Computed values

Au$_5$Pd (Cmmm, orthorhombic) by HSE06 → calculated VBM–CBM gap 0.00 eV
A15 IrNb$_3$, +1% biaxial strain in the (001) plane by PBEsol → calculated VBM–CBM gap 0.00 eV; vs lab value: unstrained IrNb3 (A15, Pm-3n): band gap = 0 eV (a metal, no gap)
RbLiSnF6 (P312) by HSE12 → calculated VBM–CBM gap 8.65 eV
HfMn$_3$Zr$_2$ (P$\bar{3}$m1, trigonal), no spin by r2SCAN → calculated VBM–CBM gap 0.00 eV
Ag6SbF12 (R-3) by HSE06 → calculated VBM–CBM gap 0.00 eV
CoIr$_2$Y$_2$ (Immm, orthorhombic), at 15 GPa by PBEsol+SOC → calculated VBM–CBM gap 0.00 eV
Ce$_4$ClS$_3$ (Cmmm, orthorhombic) by HSE06 → calculated VBM–CBM gap 0.00 eV
Cd$_7$S$_2$Se$_2$Te$_3$ (R3m, rhombohedral), on the lattice of Hg7S2Se2Te3 by HSE06 → calculated VBM–CBM gap 0.83 eV
chromium(III) sulfide (Pbcn, orthorhombic) by r²SCAN+rVV10 → calculated VBM–CBM gap 0.88 eV; vs lab value: Cr2S3 (phase not stated): band gap = 0.9 eV
C40 chromium disilicide by HSE06+D3 → calculated VBM–CBM gap 1.38 eV; vs lab value: band gap = 0.3 eV (approximate value)
Ag$_2$CuIn (P4/mmm, tetragonal) by WC → calculated VBM–CBM gap 0.00 eV
NdP$_2$Ru$_2$ (I4/mmm, tetragonal) by r2SCAN (remark: 4f levels left out) → calculated VBM–CBM gap 0.00 eV
Ba2HfZrO6 (Fm-3m), at 10 GPa by DD-r²SCANH → calculated VBM–CBM gap 5.81 eV
Cd3ZnO4 (Cmmm) by B3PW91 → calculated VBM–CBM gap 1.22 eV; vs lab value: Cd3ZnO4 (alloy, Fm-3m): optical gap = 2.8 eV
Ca2MgAu4Ga3 (P-4m2) by PBEsol → calculated VBM–CBM gap 0.00 eV
LiPaS$_4$Y (Imma, orthorhombic) by HSE06 → calculated VBM–CBM gap 1.59 eV
AcNa$_2$Se$_4$Y (P2/m, monoclinic) by HSE06 → calculated VBM–CBM gap 2.84 eV
NiO$_7$P$_2$ (R$\bar{3}$, rhombohedral) by r²SCAN+U → calculated VBM–CBM gap 1.43 eV
germanium phosphide (R$\bar{3}$m, rhombohedral) by HSE06 → calculated VBM–CBM gap 0.25 eV; vs lab value: GeP (C2/m): band gap = 0.9 eV
CuAl$_{0.633}$Sc$_{0.367}$O$_2$ (R$\bar{3}$m, rhombohedral), random solid solution by HSE06 → calculated VBM–CBM gap 3.57 eV
BiTa7O19 (P-6c2) by HSE06 → calculated VBM–CBM gap 4.45 eV
H$_8$SrY$_2$ (Immm, orthorhombic) by r2SCAN → calculated VBM–CBM gap 1.36 eV
Co$_3$Cs$_2$S$_4$ (Ibam, orthorhombic) by r2SCAN → calculated VBM–CBM gap 0.73 eV
BaTe$_6$U (P2$_1$/c, monoclinic) by HSE06 → calculated VBM–CBM gap 1.37 eV
AlCaNdO$_4$ (I4mm, tetragonal) by an optimally tuned hybrid (remark: 4f levels left out) → calculated VBM–CBM gap 5.52 eV
IrNi$_5$ (C2/m, monoclinic) by MS-PBEl → calculated VBM–CBM gap 0.00 eV
Mn$_3$Pt (P$\bar{4}$m2, tetragonal), +1.5% biaxial strain in the (100) plane by PBEsol+DMFT → calculated VBM–CBM gap 0.00 eV; vs lab value: unstrained Mn3Pt (cubic L1_2, Pm-3m): band gap = 0 eV (metallic, no gap)
Gd2(BO3)F3 (P21/c) by HSE06 → calculated VBM–CBM gap 7.37 eV
Ag$_3$Br$_2$CrF$_6$ (P$\bar{1}$, triclinic) by r²SCAN+U → calculated VBM–CBM gap 0.00 eV
C$_7$H$_5$NdO$_7$S (P$\bar{1}$, triclinic) by HSE06 (remark: 4f levels left out) → calculated VBM–CBM gap 4.39 eV
MnPdTe2 (R3m), sheet, 1 layer by rVV10 → calculated VBM–CBM gap 0.00 eV
ordered GaP$_{0.5}$Sb$_{0.5}$ (P$\bar{4}$m2, tetragonal) by LDA → calculated VBM–CBM gap 0.18 eV